crystal & space group & case & functional & result & experimental value \\
\hline
CsIO$_{4}$ (caesium metaperiodate) & I4$_{1}$/amd & - & r²SCAN & theoretical smallest direct gap 3.26 eV & - \\
bulk Janus 3R-MoSSe & - & nanosheet, 2 layers thick & PBE+rVV10L & energy of cleavage 0.35 J m⁻² & - \\
MoTaC2 & P-3m1 & - & PET-OMat-S (machine-learned potential) & minimum optical phonon frequency ω$_{min}$ at the Γ point (imaginary modes negative) 127.4 1/cm & - \\
YAlGe & P-6m2 & - & r²SCAN & crystallographic density D$_{x}$ 5.04 g/cm^3; decomposition energy ΔE$_{d}$ (compound minus competing phases) 45 meV atom⁻¹; cohesive energy 4.54 eV/atom; total density of states (TDOS) at E$_{F}$ 0.16 per eV per atom & - \\
CaF2-type PtGa$_{2}$ & - & under 2 GPa & PBEsol & theoretical electronic band gap 0.00 eV & PtGa2 (CaF2 type, Fm-3m) at ambient pressure: band gap = 0 eV (a metal, no gap) \\
Lu2O2Se & P-3m1 & - & r²SCAN & volume per atom 16.2 Å³ per atom & - \\
K$_{4}$ZnAs$_{2}$ & R-3m & - & r2SCAN+rVV10 & volume per atom 35.6 Å³ per atom & volume = 36.67 Å³/atom (293 K, diffraction) \\
Cu3TiS4 & P-43m & - & PBEsol & E$_{form}$ -0.65 eV/atom & - \\